DFT results

Formula; Space group; Functional; Result; lab value
Zr3OS5; No. 8; TASK; calculated min. direct gap minus Eg (TASK mGGA) 0.18 eV; -
SrPd5(10-10) [P6/mmm]/TaN(10-10) [P-62m] stack; -; r2SCAN+rVV10; "work of separation (WoS) 4.14 J m-2; shortest film–substrate distance 2.09 Å; contact potential difference Φ(film) − Φ(substrate) 0.68 eV"; -
Al8SbAs7; F-43m; r2SCAN+rVV10; bulk elastic modulus 74 GPa; -
Ba2LaUO6; No. 148; r2SCAN+U; conduction-band effective mass 3.20 m0; -
Ba6ZrTe3Se5; No. 42; SG4; formation enthalpy -1.71 eV atom⁻¹; -
GaSb/In0.5Al0.5As0.5Sb0.5 on GaSb(001); -; HSE06 + SOC; "CBM of the second layer relative to the first layer -0.057 eV; VBM of the first layer relative to the second layer 0.502 eV; calculated Eg(first layer) 0.589 eV; calculated Eg(second layer) 1.034 eV"; -
Ti5Mg4; No. 139; PBEsol; "volumetric mass density 3.351 g/cm^3; mean distance to the closest neighbouring atom 2.818 Å; lattice parameter a 10.50 Å; lattice parameter c 3.025 Å; average distance from the Mg site to its 14 nearest neighbors 3.117 Å"; -
CaCuCl4; No. 140; HSE06; highest spin moment of any atom 0.634 μ_B; -
GeO2(100) [P42/mnm]/BaHBr(001) [P4/nmm] stack; -; r2SCAN+rVV10; "work of separation (WoS) 0.57 J m-2; shortest film–substrate distance 2.80 Å; interface dipole 0.84 eV"; -
C28H28Br2N2O12; No. 2; r2SCAN+rVV10 shifted to the HSE06 gap; "refractive index in the long-wavelength limit 1.82; ε_inf 3.31; index of refraction at 589 nm 1.90; zero-frequency electronic birefringence Δn(0) 0.491; birefringence at a wavelength of 589 nm 0.617; Abbe number 10"; -
BeO; No. 160; HSE06+D3; "calculated minimum direct band gap 9.86 eV; volumetric mass density 3.12 g/cm^3; energy relative to competing phases -2864 meV atom⁻¹"; "BeO (P63mc): band gap 10.5 eV (300 K, average over anisotropy); BeO (alpha, hexagonal, P63mc): density 3 g/cm³"
Ga2S3; No. 36; vdW-DF3-opt1; mean atomic volume 19.9 Å^3/atom; Ga2S3 (Cc): volume 21.34 Å³/atom (294 K, diffraction)